{"formula": "NpTc2Si2", "sg": "I4/mmm", "xc": "r2SCAN", "mass density [g/cm^3]": 9.43, "ΔE vs. competing phases [meV/atom]": 29, "cohesive energy [eV atom⁻¹]": 5.81, "density of states at the Fermi level [per eV per atom]": 0.99}
{"formula": "Ta2Os3Si", "sg": "P6_3/mmc", "xc": "r2SCAN", "mass density [g/cm^3]": 17.48, "cohesive energy [eV atom⁻¹]": 7.74, "density of states at the Fermi level [per eV per atom]": 0.99}
{"formula": "Ca2TiReO6", "sg": "P-1", "xc": "r2SCAN", "calculated energy band gap [eV]": 1.6}
{"formula": "Bi2TeO6", "sg": "Cmce", "xc": "HSE06", "calculated min. direct gap [eV]": 2.86}
{"formula": "L12 Pt3In", "xc": "LDA", "volume per atom [Å^3/atom]": 16, "experiment": "volume 15.86 Å³/atom (diffraction)"}
{"formula": "Sr2YbRuO6", "sg": "P21/c", "xc": "r2SCAN", "formation energy per atom [eV atom⁻¹]": -2.6}
{"formula": "VTcCl4F2", "sg": "C2/m", "xc": "r²SCAN+U", "magnetization M [μB per atom]": 0.0}
{"formula": "PbCd(CO3)2", "sg": "R-3", "xc": "r2SCAN", "magnetization M [μB per atom]": 0.0}
{"formula": "Ni2AsSe", "sg": "P-6m2", "xc": "r2SCAN", "bulk elastic modulus [GPa]": 134}
{"formula": "LiMg3Mn2Te6", "sg": "P1", "xc": "r2SCAN", "volume per atom [Å^3/atom]": 32}
{"formula": "Sr2CuO2Br", "sg": "R-3m", "case": "(0001) surface", "xc": "r²SCAN+rVV10", "surface energy [J m⁻²]": 0.6}
{"formula": "WMoTe4", "sg": "Cm", "case": "sheet, 2 layers", "xc": "PBE+D3(BJ)", "cleavage energy [J m⁻²]": 0.6}
{"formula": "SrCr2O4", "sg": "Pmmn", "xc": "r²SCAN+rVV10", "formation energy per atom [eV atom⁻¹]": -2.7}
{"formula": "K2BaTa2O7", "sg": "I4/mmm", "xc": "r2SCAN", "mass density [g/cm^3]": 6.48, "cohesive energy [eV atom⁻¹]": 6.29}
{"formula": "GaBP2", "sg": "P-4m2", "case": "Cd substituting for Ga, 1 in 8", "xc": "PBE", "energy of substitution [eV]": 1.7}
{"formula": "PbSb2O6-type calcium metaantimonate", "xc": "r2SCAN", "average electron effective mass [m_0]": 0.42}
{"formula": "ScSbSTe2", "sg": "R3m", "case": "two-dimensional (2D) nanosheet, 1 layer", "xc": "LDA (VWN)", "remark": "doubtful: it includes the strain energy of another functional's geometry", "cleavage energy [J m⁻²]": 0.5}
{"formula": "LuAlF6", "sg": "Fm-3m", "xc": "r2SCAN", "magnetization M [μB per atom]": 0.0}
{"formula": "CaMg3Te4", "sg": "R-3m", "xc": "HSE06", "calculated min. direct gap [eV]": 2.81}
{"formula": "YSc2N3", "sg": "Cmcm", "case": "-0.75% uniaxial strain along [010]", "xc": "PBE", "remark": "without LO-TO splitting", "highest-frequency Γ mode without LO–TO splitting [cm⁻¹]": 599}
{"formula": "Sr3Fe2O5", "sg": "Immm", "xc": "r²SCAN+U+rVV10", "formation energy per atom [eV atom⁻¹]": -2.5}
{"formula": "Al4SbAs3", "sg": "P-43m", "xc": "revPBE+D3(BJ)", "average electron effective mass [m_0]": 0.17}
{"formula": "Na2CoCl4", "sg": "Pnma", "xc": "a test of r²SCAN+U's magnetic order (no splitting calculated)", "HSE06-calculated average altermagnetic (AM) splitting of opposite-spin bands [eV]": 0.000}
{"formula": "Cs2MgF4", "sg": "I4/mmm", "xc": "r2SCAN", "volume per atom [Å^3/atom]": 18}
{"formula": "GaAlN2", "sg": "P4/mmm", "xc": "PBEsol", "calculated energy band gap [eV]": 1.1}
{"formula": "hcp Y", "sg": "P63/mmc", "case": "+1.5% biaxial strain in the (0001) plane", "xc": "AM05", "minimum optical phonon frequency ω_min at the Γ point (imaginary modes negative) [cm⁻¹]": 93.71}
{"formula": "YNBr", "sg": "C2/m", "xc": "r²SCAN+rVV10", "volume per atom [Å^3/atom]": 21}
{"formula": "Ba2ClF3", "sg": "Pn-3m", "xc": "LDA", "formation energy per atom [eV atom⁻¹]": -3.6}
{"formula": "Li4Ni3Mn3O10", "sg": "P-1", "xc": "r²SCAN+rVV10", "mass density [g/cm^3]": 5.02, "ΔE vs. competing phases [meV/atom]": 28, "cohesive energy [eV atom⁻¹]": 4.93}
{"formula": "NaSnI3", "sg": "R3c", "xc": "HSE06", "calculated energy band gap [eV]": 1.9}
{"formula": "LuHf2Nb3In2", "sg": "P4/mmm", "xc": "isotropic Eliashberg theory in PBEsol", "isotropic Eliashberg T_c [K]": 4.1}
{"formula": "6H-CdI2", "sg": "P-3m1", "case": "sheet, 2 layers", "xc": "PET-OMat-S+D3(BJ) (machine-learned potential)", "cleavage energy [J m⁻²]": 0.2}